Crystal	Space group	Case	lab value	Method	Remark	Result
Zn4S3Te	P-4m2	-	-	DFT-HSE06	-	theoretical direct gap E$_{g}$,dir 2.193 eV
RbK4AuAs2	R-3m	-	-	LAK	-	theoretical direct gap E$_{g}$,dir 1.524 eV
Ba2CaAl2As4	C2/m	-	-	OFR2	-	theoretical direct gap E$_{g}$,dir 0.446 eV
BaCdH4F8	F222	-	-	DFT-HSE06	-	theoretical direct gap E$_{g}$,dir 7.889 eV
Cu$_{2}$HgGeSTe$_{3}$	Cm, no. 8	-	-	DFT-HSE06	doubtful	theoretical direct gap E$_{g}$,dir 0.502 eV
FrBe$_{2}$BO$_{3}$F$_{2}$	R32, no. 155	-	-	DFT-PBEsol	-	theoretical direct gap E$_{g}$,dir 5.632 eV
TiZr$_{3}$S$_{4}$Se$_{4}$	P3m1, no. 156	-1% uniaxial deformation along [1$\bar{1}$00]	-	HSE06+D3	-	theoretical direct gap E$_{g}$,dir 0.936 eV; E$_{strained}$ − E$_{unstrained}$ 1.005 meV atom⁻¹; axial stress under uniaxial loading (tensile positive) -1.239 GPa
MnSe	P-3m1	+1% biaxial strain in the (0001) plane	MnSe (F-43m): band gap = 3.4 eV (film)	DFT-HSE06	-	theoretical direct gap E$_{g}$,dir 2.749 eV; highest spin magnetic moment among all atomic sites 4.430 μ_B; median optical transition energy 6.325 eV
NaMg2AlSe4	I-42m	-	-	HSE12s	-	theoretical direct gap E$_{g}$,dir 3.642 eV
ZnGeN$_{2}$	R$\bar{3}$m, no. 166	-	ZnGeN2 (Pna21): band gap = 3.2 eV	GLLB-SC	-	theoretical direct gap E$_{g}$,dir 2.077 eV
Zr$_{3}$S$_{2}$Se$_{4}$	R3, no. 146	P = 0.5 GPa	-	GFN1-xTB (tight binding)	doubtful: it relaxed to a cell whose proportions differ from the given one's by over 8%	theoretical direct gap E$_{g}$,dir 0.135 eV
Cu$_{2}$Se	P4$_{3}$2$_{1}$2, no. 96	-	Cu2Se (fluorite, Fm-3m): band gap = 1.2 eV (300 K, direct, uncertain)	DFT-HSE06	doubtful: it relaxed to a cell whose proportions differ from the given one's by over 8%	theoretical direct gap E$_{g}$,dir 1.252 eV